TbTe3 (Cmcm) by r²SCAN+rVV10 (remark: 4f levels left out) → distance to the convex hull 0.0 meV/atom, DOS at the Fermi level 0.20 per eV per atom, unrenormalized Sommerfeld coefficient γ0 1.92 mJ/(mol K²), ρ 7.51 g/cm3, ΔHf (incl. SOC) -1.091 eV per atom; vs expt.: formation enthalpy = -386.7 kJ/mol, or -1.002 eV/atom (powder, 298 K, EMF of concentration cells)